What is the ionization energy of iodine? It is 10.45 eV. The ionization energy of the xenon atom is 12.13 eV. What is the ionization energy of cesium? It is 3.89 eV. For barium, the ionization energy is 5.21 eV.